Crystal  Symmetry  System  experiment  Method  Remark  Result
VNi2Ir  I-4m2  -  -  DFT-r2SCAN  -  electronic density of states N(E_F) with SO coupling 0.72 per eV per atom; cohesive energy with SOC 5.37 eV per atom
YScAu2Ge2  P3m1  -  -  SevenNet-l3i5 (machine-learned potential)  -  volume per atom 20 Å3/atom
Ba6Bi2SbP  P2_1/c  -  -  r²SCAN+rVV10  -  bulk/shear modulus ratio 2.54; longitudinal sound velocity 2.78 km/s; transverse speed of sound 1.41 km/s; Debye-averaged speed of sound 1.59 km/s; T_D 132 K; κ_min 0.24 W/m-K
LaPt4GaAl2 intermetallic  R-3m  -  -  DFT-r2SCAN  -  intensity reflection coefficient at 450 nm 47 %; intensity reflection coefficient at 550 nm 63 %; intensity reflection coefficient at 633 nm 66 %; intensity reflection coefficient at 650 nm 67 %
molybdenum  -  -  -  DFT-r2SCAN  -  directionally averaged linear thermal expansion coefficient α_L at 1000 K 5.4 10⁻⁶/K; directionally averaged linear thermal expansion coefficient α_L at 1300 K 5.4 10⁻⁶/K
Fe2(C2O4)(HPO4)2·4H2O  P2_1/c  -  volume 9.59 Å³/atom (120 K, diffraction)  r²SCAN+U+rVV10  -  volume per atom 9 Å3/atom
InxAl1−xAs (x = 0.625)/In0.4375Ga0.5625As0.875P0.125 heterojunction, pseudomorphic on InP(001)  -  -  -  HSE06+SOC  -  CBO (second layer relative to the first layer) -0.267 eV; VBO (first layer relative to the second layer) -0.161 eV; calculated band gap E_g of the first layer 1.149 eV; calculated band gap E_g of the second layer 0.720 eV
thallium strontium aluminum fluoride TlSr2Al2F11  I4/mmm  -  -  DFT-r2SCAN  -  volume per atom 14 Å3/atom
CaMg4Ag2 intermetallic  P4_2/mnm  -  -  DFT-r2SCAN  -  intensity reflection coefficient at 450 nm 79 %; intensity reflection coefficient at 550 nm 79 %; intensity reflection coefficient at 633 nm 78 %; intensity reflection coefficient at 650 nm 78 %
dysprosium iridium germanide Dy4Ir7Ge6  Im-3m  -  -  DFT-r2SCAN  -  ε_2 at 3 eV excluding the intraband (Drude) term 18; ε_2 at 5 eV excluding the intraband (Drude) term 11
sodium protactinium selenide Na2PaSe3  C2/m  -  -  DFT-HSE06  -  calculated electronic band gap 2.3 eV
FeTi3Sb2(PO4)6  R3  -  -  DFT-HSE06  -  magnitude of the largest Fe magnetic moment within atomic spheres 3.41 μB; magnitude of the largest Ti magnetic moment within atomic spheres 0.74 μB
barium palladium gold antimonide BaPdAuSb2  P2_1/m  121Sb Mössbauer spectrum  -  r²SCAN+rVV10  -  average Mössbauer isomer shift (IS) referenced to InSb -0.12 mm/s
cesium cadmium fluoride CsCd2F6  P-31m  -  -  DFT-r2SCAN  -  minimum Cd–F interatomic distance 2.18 Å; minimum Cs–F interatomic distance 3.03 Å
MnFePd4Ga2 intermetallic  P4/mmm  -  -  DFT-r2SCAN  -  intensity reflection coefficient at 450 nm 41 %; intensity reflection coefficient at 550 nm 45 %; intensity reflection coefficient at 633 nm 53 %; intensity reflection coefficient at 650 nm 54 %
BaNb2O3(PO4)2  R-3m  mobile holes (h⁺)  -  HSE06+SOC  -  maximum PF/τ at 300 K 31 ×10¹⁰ W/(m K² s); maximum PF/τ at 600 K 41 ×10¹⁰ W/(m K² s); maximum PF/τ at 900 K 45 ×10¹⁰ W/(m K² s)
CsSrAsCl6  P312  -  -  r²SCAN+rVV10  -  abs(C_Q) for Sr 25.7 MHz; highest nuclear quadrupole resonance frequency of strontium 4.28 MHz; electric field gradient (EFG) V_zz at arsenic nuclei -0.125 ×10²¹ V/m²; EFG asymmetry (As) 0.00; abs(C_Q) for As 0.936 MHz; highest nuclear quadrupole resonance frequency of arsenic 0.468 MHz
Ga8Se3S5  P1  neutral Ga vacancy (site 3 of 8), 32-atom cell, from the pure elements  -  PET-OMat-S (machine-learned potential)  doubtful: it includes the strain energy of another functional's geometry  E_form 2.0 eV
ordered Ga0.2Al0.8P  I-4m2  lattice parameters set to GaAl4As5 values  -  mTASK  -  calculated E_g^dir 2.990 eV
Cd3MgZn2Se5Te  Cm  [100], [010] shear strain component = +0.75%  -  DFT-HSE06  -  calculated E_g^dir 1.861 eV; total energy per atom referenced to zero strain 0.068 meV atom⁻¹; τ 0.104 GPa
SrMg2Cu intermetallic  R3m  -  -  DFT-PBEsol  -  incompressibility 30 GPa
W3Au intermetallic  Pm-3n  +1.6% [111] uniaxial strain, lateral dimensions fixed  -  HISS  -  total energy per atom referenced to zero strain 3.626 meV atom⁻¹; uniaxial stress (+ tensile, − compressive) 4.490 GPa
strontium silver iron fluoride SrAg2FeF8  P2/m  -  -  DFT-HSE06  -  calculated electronic band gap 0.9 eV
cubic TbHg(100)/tetragonal ZnIn2Se4(100) junction  -  -  -  r²SCAN+rVV10  -  shortest interatomic distance across the interface 2.77 Å; interface dipole barrier -1.69 eV